Computed values

Formula, Space group, Case, Method, Remark, Result, expt.
RbKPtTe2, #44, -, HSE, -, volume 34.4 Å³/atom, -
InSe(0001) [P63/mmc]/BaS3(101), -, -, r²SCAN+rVV10 with HSE06 band edges, -, valence band step from BaS3 to InSe -0.50 eV; conduction band step from BaS3 to InSe -1.83 eV, -
NiZnGeO4, #63, "F_O center (3-fold site), 12.5% F", OFR2, "not the ground state; doubtful: the moment doesn't fit the electron count, so bands are partly filled on this k-mesh", total spin moment per cell 3.102 μ_B; maximum local spin moment 1.606 μ_B, -
Sr2Au4InGa3, #115, -, r²SCAN, -, In NQCC (absolute value) 127 MHz; frequency of the uppermost In NQR line 21.2 MHz, -
Ba2BiScO6, #225, -, r²SCAN, -, Sc 3d orbital occupancy per atom 1.3; band center ε_3d − E_VBM of occupied Sc states -2.31 eV; O 2p orbital occupancy per atom 5.1; band center ε_2p − E_VBM of occupied O states -1.58 eV, -
Ti2Ta2Se7Te, #6, -, rev-vdW-DF2, -, volume 22.4 Å³/atom, -
Sc2MgPd9, #123, -, r²SCAN, -, CIELAB lightness L* 81; a* -6; CIELAB b* -9; colour coordinate C* (CIELAB) 11, -
Rb2SrP2O7, #15, -, r²SCAN, -, vibrational Helmholtz free energy at 50 K 76 meV per atom; vibrational Helmholtz free energy at 100 K 73 meV per atom; vibrational Helmholtz free energy at 200 K 59 meV per atom; vibrational Helmholtz free energy at 298 K 37 meV per atom; vibrational Helmholtz free energy at 600 K -62 meV per atom; vibrational Helmholtz free energy at 1000 K -247 meV per atom, -
Ca2Mn3O8, #166, -, r²SCAN, the magnetic order is undecided, maximum atomic magnetic moment μ_max 2.55 μ_B; magnetization 0.70 T; E(lowest non-FM order) − E(FM) 0.0 meV per magnetic atom, "Ca2Mn3O8 (C2/m): ordered moment = 2.5 μB (for Mn, 4 K, neutron powder diffraction)"
NaP, P212121, "Ge on P's site, site 4a at 0.15 0.18 0.12", r²SCAN with HSE06 band edges, -, E(+/0) - E_VBM 0.09 eV; donor ionization energy (+/0) 1.46 eV; acceptor ionization energy (0/−) 0.65 eV; E_CBM - E(0/−) 0.90 eV, -
Zr4Ti2Zn3C3, #15, -, r²SCAN, -, worst-axis ρ_0λ 48.6 ×10⁻¹⁶ Ω m², -
La3O8, #189, -, TASK, -, DOS near E_F (about ±0.4 eV) 1.276 states/eV per atom, -